Crystal  Symmetry  System  Theory  Remark  Calculated E_g [eV]  experimental value
Y₃Ni₂Ge₃  Cmcm, No. 63  -  r2SCAN  -  0.00  -
zinc-blende ZnTe  -  biaxial ε_∥ = -1.5%, (001) plane  DD-RSH-CAM  -  2.64  unstrained ZnTe (F-43m): band gap 2.26 eV (298 K)
Sn₇STe₆  R3̄m, No. 166  -  revPBE0+SOC  doubtful: the gap is so narrow that the bands may be crossed or inverted  0.12  -
lapieite (CuNiSbS₃)  -  -  HSE06  -  1.42  -
KTmO₂  P6₃/mmc, No. 194  -  DD-RSH-CAM  4f levels left out  7.31  -
KTaSiS₅  P1̄, No. 2  -  HSE06  -  1.62  -
BaHCl2  P2/m  -  evGW@r2SCAN  -  8.99  -
Na₂SrSeS  P3m1, No. 156  superlattice with 1/1 periodicity  rSCAN  -  3.14  -
CaAgAlF6  P-31c  -  HSE06  -  5.19  -
YSc2Ga2N5  I4/mmm  -  PBEsol  doubtful: the gap is so narrow that the bands may be crossed or inverted  0.05  -
NiCoSe₄  C2/m, No. 12  -  r2SCAN+rVV10  -  0.00  -
Hf₃ZrO₈  Amm2, No. 38  -  HISS  -  7.03  -
huanzalaite (MgWO₄)  -  +1.5% [100] uniaxial strain, lateral dimensions fixed  mBJ  -  4.36  unstrained MgWO4 (P2/c): band gap 4.95 eV (77 K, excitation threshold of thermally stimulated luminescence)
Mn₄Fe₃  P6/mmm, No. 191  -  r2SCAN  -  0.00  -
ThCuAsSe  P2₁/c, No. 14  -  HSEsol  -  0.86  -
La₃AgAl₃Ge₂  P6̄2m, No. 189  -  HISS+SOC  -  0.00  -
Ti₃Si₂GeN₈  Cm, No. 8  at 10 GPa  evGW0@r2SCAN  -  2.13  -
ZnGaAlSe₄  I4̄, No. 82  -  HSE06  -  2.52  -
Nb₂Rh₂B₃  Pca2₁, No. 29  -  r2SCAN  -  0.00  -
Ba₄CaNb₃O₁₂  Im3̄m, No. 229  -  HSE06  -  0.00  -
Zr24Sn7TeO64  P-43m  -  r2SCAN  -  2.89  -
(100) V₅W₂Cr surface  I4/mmm, No. 139  film thickness 6.3 Å  HSE06  -  0.00  -
K(H₂SeO₃)(HSeO₃)  P2₁/c, No. 14  -  HSE06  -  5.95  K(H2SeO3)(HSeO3) (Pbcn): optical gap 4.9 eV (single crystal, 298 K, approximate value, optical absorption edge)
MnGa₂  P6/mmm, No. 191  -  HISS  -  0.00  -
Y₄AuZn₃  P4/mmm, No. 123  -  r2SCAN  -  0.00  -
Mg2HgZnTe4  I-42m  -  HSE06  -  1.84  -
Rh  Fm-3m  -  r2SCAN  -  0.00  band gap 0 eV (a metal, no gap)
Ca₂NiAg  P4/mmm, No. 123  -  r2SCAN  -  0.00  -
MgFe₂PdO₆  R3, No. 146  -  HSE06  -  2.70  -
Rb₂CdBr₂Cl₂  I4/mmm, No. 139  -  HSE06  -  4.11  -
Ca3Zn2As2Se2  R-3m  -  HSE06  -  1.67  -
Hg₂Mo₃I₈  P1̄, No. 2  -  vdW-DF3-opt2  -  1.34  -